Simulation summary

| Crystal | Symmetry | System | Theory | Remark | Result | experiment |
|---|---|---|---|---|---|---|
| rhombohedral arsenic selenide | R$\bar{3}$m, #166 | two-dimensional (2D) nanosheet, 3 layers | PBE+D3(BJ) | - | cleavage energy 0.4 J/m2 | - |
| B1 strontium sulfide | - | +0.5% uniaxial strain along [001] | PBEsol on HSE06 bands with spin–orbit coupling | - | electron mobility at 300 K (mean over directions) 55.07 cm²/(V s); electron mobility at 300 K (along the stress) 55.63 cm²/(V s); electron mobility at 300 K (across the stress, on average) 54.78 cm²/(V s) | - |
| BaAuTl3 | I4mm | - | DFT (PBEsol) | - | phonon-limited resistivity at 300 K 41 μΩ cm | - |
| hexagonal chromium diboride | P6$_{3}$/mmc, #194 | - | DFT (PBE) | - | volume 8 Å³/atom | CrB2 (P6/mmm): volume = 7.82 Å³/atom (diffraction) |
| triclinic BaFe$_{2}$(PO$_{4}$)$_{2}$ | P1, #1 | - | r2SCAN+U | - | energy of formation -2.5 eV/atom | - |
| B1 scandium nitride | - | at 6 GPa | DFT (PBEsol) | - | bulk modulus 238 GPa | ScN (Fm-3m): bulk modulus = 221 GPa (powder, synchrotron XRD in a diamond anvil cell to 53.9 GPa) |
| Nd2MgSnO6 | P21/c | - | r2SCAN meta-GGA | - | energy of formation -3.0 eV/atom | - |
| rhombohedral ScAlCO | R$\bar{3}$m, #166 | - | PBEsol, of the electrons alone, at long wavelengths | - | refractive index 2.997; birefringence 0.360 | - |
| LaAgTa2O7 | I-4m2 | - | DD-r2SCANH with spin-orbit coupling | - | excess of the least direct gap over the band gap by DD-r2SCANH 0.00 eV | - |
| AlCrVS4 | Imma | - | r2SCAN meta-GGA | - | largest atomic moment 2.74 μB; magnetisation 0.00 T; lead of parallel spins over the best other order -67 meV per magnetic atom | - |
| IrSe2 | P42/mnm | - | DFT (PBEsol) | - | density of states within about 0.2 eV of the Fermi level 1.098 states/eV per atom | - |
| A-lanthana | - | +1% uniaxial strain along [11-20] | DFT (PBEsol) | - | theoretical band gap 3.8 eV | unstrained La2O3 (P-3m1): band gap = 5.4 eV (single crystal, optical absorption edge) |
| NbAl | P-3m1 | - | SevenNet-l3i5 (machine-learned potential) | without LO-TO splitting | top optical phonon 370 cm-1 | - |
| tetragonal Zr(OH)$_{2}$S | P4mm, #99 | - | HSE06 hybrid DFT | - | theoretical band gap 3.1 eV | - |
| Cs2Pb2Si4O11 | C2 | - | r2SCAN meta-GGA | - | theoretical band gap 3.8 eV | - |
| orthorhombic Ta-W compound Ta$_{2}$W$_{3}$ | Fmmm, #69 | - | r2SCAN meta-GGA | - | theoretical band gap 0.0 eV | - |
| trigonal Au-Pd-In-Sn compound AuPd$_{2}$InSn$_{2}$ | P$\bar{3}$m1, #164 | - | DFT (PBE) | - | density of states within about 0.2 eV of the Fermi level 0.370 states/eV per atom | - |
| hcp Y | P63/mmc | at 1.5 GPa | MEAM (force field) | - | volume 32 Å³/atom | Y (P63/mmc) at ambient pressure: volume = 33.18 Å³/atom (diffraction) |
| Heusler ZrAu$_{2}$In | - | - | PET-OMAD-S (machine-learned potential) | - | bulk modulus 129 GPa | - |
| zinc blende boron phosphide | F$\bar{4}$3m, #216 | at 2 GPa | DFT-LDA | - | mean electron mass 0.31 m_e | BP (zincblende, F-43m) at ambient pressure: electron mass = 0.67 m_e (300 K) |
| orthorhombic potassium iron selenide (KFe$_{4}$Se$_{4}$) | Amm2, #38 | compare: mixture | DFT-LDA | - | volume in LDA 19.65 Å³ per atom; formation energy in LDA -0.444 eV per atom; largest moment on an atom in LDA 0.00 μB | - |
| Co2Al5 | P63/mmc | - | r2SCAN meta-GGA | - | energy of formation -0.4 eV/atom | formation enthalpy = -294 kJ/mol (ε) |
| 2H-silicon carbide | P6$_{3}$mc, #186 | -1.2% uniaxial strain along [0001] | DFT (PBEsol) | - | energy relative to the unstrained cell 2.546 meV/atom; uniaxial stress, positive in tension -6.521 GPa | - |
| ErOBr | R-3m | - | r2SCAN+rVV10 | 4f moments left out | net moment 0.0 μB/atom | - |